WSeS in P$\bar{3}$m1, no. 164
functional: G0W0 from r2SCAN
theoretical G₀W₀ gap: 1.41 eV
measured: WSeS (P3m1): optical gap = 1.89 eV (film, 1 layer, 4 K, reflectance contrast and photoluminescence)

cubic perovskite BaSnO$_3$, against: InP
functional: G0W0 from r2SCAN
theoretical G₀W₀ gap: 2.97 eV
measured: band gap = 2.99 eV (cubic perovskite, single crystal, 297 K, indirect, optical transmission)